Computed values

We ran r²SCAN on γ-LiAlSiO4 and found that its elastic constant (C11) is 114 GPa, its elastic constant (C12) is 46.8 GPa, its elastic constant (C13) is 14.7 GPa, its elastic constant (C22) is 170 GPa, its elastic constant (C23) is 38.2 GPa and its elastic constant (C33) is 99.9 GPa.
When amorphous Ta2O5–Nb2O5 (60 mol% Ta2O5, 40 mol% Nb2O5) is calculated with r2SCAN+rVV10 (remark: a learned potential made the glass), the density is 6.15 g/cm³.
We ran r2SCAN+rVV10 on rhombohedral BaScSe2 [R-3m] and found that its states at the Fermi level is 0.50 per eV per atom.
We ran r²SCAN on trigonal Ca2Ni4GeSi [P-3m1] and found that its states at the Fermi level is 0.54 per eV per atom.
We ran r2SCAN and HSE06 on orthorhombic Gd2WO6 [P2_12_12_1] and found that its elastic constant (C44) is 58.0 GPa, its elastic constant (C55) is 59.4 GPa and its elastic constant (C66) is 66.8 GPa.
We ran r²SCAN on the (051) facet of orthorhombic Cu2SiO3 [Imm2] (outermost layer CuO, subsurface a half layer of O and Si and, on the other side, outermost layer a half layer of O, subsurface Cu) and found that its mean surface energy is 1.09 J/m² and its mean tensile surface stress averaged over directions is 0.6 N/m.
We ran r2SCAN+rVV10 on triclinic IrTe2 [P-1] and found that its computed band gap with spin-orbit coupling is 0.00 eV. Experimentally, IrTe2 (C2/m) has a band gap of 0 eV (a metal, no gap).
When FeCo3Pd [P-1] (P-1 order with 62% unlike pairs) is calculated with HSE, the magnetic moment is 1.85 μB/atom.